Calculated properties

## monoclinic Si7 Sn1 (space group Cm), -1.6% biaxial strain parallel to (001)
GFN1-xTB (tight binding) results
remark: doubtful: the gap is so narrow that the bands may be crossed or inverted
theoretical E_g (direct): 0.448 eV

## orthorhombic O4 Si1 Sn1 (space group Cmmm), (010) in-plane biaxial strain of +3%, no out-of-plane cell relaxation
GLLB-SC results
theoretical E_g (direct): 3.668 eV

## hexagonal Ag1 Au1 Rb2 S2 (space group P6̄m2)
hybrid DFT (HSE06) results
theoretical E_g (direct): 0.253 eV

## monoclinic Nb1 O4 Sc1 (space group C2/c)
hybrid DFT (HSE06) results
theoretical E_g (direct): 5.133 eV
experiment: Nb1 O4 Sc1 (P2/c): optical gap 4.8 eV (from a fit with excitons, not a Tauc plot, at room temperature, by diffuse reflectance, on a powder)

## wolframite-type MgWO4 (space group P2/c), +1% biaxial strain in the (001) plane
QSGW results
theoretical E_g (direct): 6.341 eV
experiment: unstrained MgWO4 (P2/c): band gap 4.95 eV (77 K, excitation threshold of thermally stimulated luminescence)

## BaCu2GeS3Se (space group P1), +1% biaxial strain in the (100) plane
r²SCAN0 results
theoretical E_g (direct): 2.869 eV

## trigonal Mg7 Pb1 S6 Se2 (space group P3m1), fixed CdMg₇S₆Se₂ cell
DFT (PBEsol) results
theoretical E_g (direct): 1.946 eV

## rhombohedral Bi1 Cs1 F6 Rb2 (space group R3), -0.5% biaxial strain parallel to (0001)
hybrid DFT (HSE06) results
theoretical E_g (direct): 6.246 eV
strain energy E_s: 0.168 meV/atom
mean in-plane normal stress in the tension-positive convention: -0.221 GPa

## CaZn4Se4Te (space group Imm2)
hybrid DFT (HSE06) results
theoretical E_g (direct): 2.035 eV

## rhombohedral B2 Ba1 O4 (space group R3c), -1% [0001] uniaxial strain
hybrid DFT (HSE06) results
theoretical E_g (direct): 6.723 eV

## monoclinic B3 In1 N4 (space group Cm)
hybrid DFT (HSE06) results
theoretical E_g (direct): 1.523 eV
hole effective mass (harmonic mean over directions): 0.727 m_0

## hexagonal As4 Cs1 N3 O6 (space group P6/mmm)
CAM-B3LYP results
theoretical E_g (direct): 7.514 eV

## Ge5S2SeTe2 (space group R-3m)
hybrid DFT (HSE06) results
theoretical E_g (direct): 0.474 eV

## orthorhombic Cl6 N1 S2 Sb1 (space group Immm)
LDA (VWN) results
theoretical E_g (direct): 1.604 eV

## rhombohedral Ag2 Cs1 F6 Rh1 (space group R3̄), +1.6% [112̄0] uniaxial strain
r²SCAN+rVV10+SOC results
theoretical E_g (direct): 2.203 eV

## BaSn2 (space group Pnma)
hybrid DFT (HSE06) results
remark: doubtful
theoretical E_g (direct): 0.704 eV

## rhombohedral Cd2 Hg2 Mg1 Te5 (space group R3m), +2% biaxial strain parallel to (0001)
B3LYP results
remark: doubtful: the k-mesh, or the interpolation on it, may be too coarse
theoretical E_g (direct): 0.813 eV

## tetragonal Ge1 Pt2 Si1 Ti2 (space group P4̄m2), -2.4% biaxial strain parallel to (001)
hybrid DFT (HSE06) results
theoretical E_g (direct): 1.527 eV

## monoclinic Au1 Cl3 (space group P2₁/c), at a pressure of 1 GPa
HSE06+D3 results
theoretical E_g (direct): 2.588 eV

## monoclinic B2 Ge2 H12 N2 (space group P2₁/c)
LAK results
theoretical E_g (direct): 4.398 eV

## InGaS3 (space group Cmc21), -3% uniaxial strain along [100], other dimensions held
HSE06+D3(BJ) results
theoretical E_g (direct): 3.140 eV
strain energy E_s: 7.994 meV/atom
σ_uniaxial (tensile > 0): -4.096 GPa
experiment: unstrained InGaS3 (P61): band gap 2.73 eV (imaging spectroscopic ellipsometry)

## orthorhombic C₄H₁₂CdI₂N₄S₄ (space group Fdd2)
DFT (PBEsol) results
theoretical E_g (direct): 2.339 eV

## monoclinic S1 Se1 Zr1 (space group P2₁/m)
optPBE-vdW results
theoretical E_g (direct): 0.841 eV

## Ga3Al2P5 (space group C2), (100) surface, 17.2 Å film
DFT (LDA) results
theoretical E_g (direct): 1.325 eV

## tetragonal Ge2 O7 Pb2 Zn1 (space group P4̄2₁m)
hybrid DFT (HSE06) results
theoretical E_g (direct): 3.590 eV
median photon energy of the optical transitions: 8.653 eV

## tetragonal H2 Pd1 Rb2(001) surface (space group I4/mmm), 19.0 Å thick film
HISS results
theoretical E_g (direct): 2.249 eV

## Ba2HgO2Cl2 (space group C2/m)
DSH results
theoretical E_g (direct): 7.204 eV

## hexagonal O2 Pt1 (space group P6₃mc), (0001) in-plane biaxial strain of +2%, no out-of-plane cell relaxation
B3LYP results
theoretical E_g (direct): 3.815 eV

## orthorhombic H5 I2 N1 (space group Imm2)
DD-PBE0 results
theoretical E_g (direct): 5.891 eV

## cubic Br6 Ga1 Sc1 (space group Fm3̄m), fixed YGaBr₆ cell
hybrid DFT (HSE06) results
theoretical E_g (direct): 1.217 eV

## NaLaIn2Cl6 (space group R3)
rev-vdW-DF2 results
theoretical E_g (direct): 3.526 eV

## orthorhombic Al3 As3 In1 P1 (space group Pmm2)
DD-RSH-CAM results
theoretical E_g (direct): 2.002 eV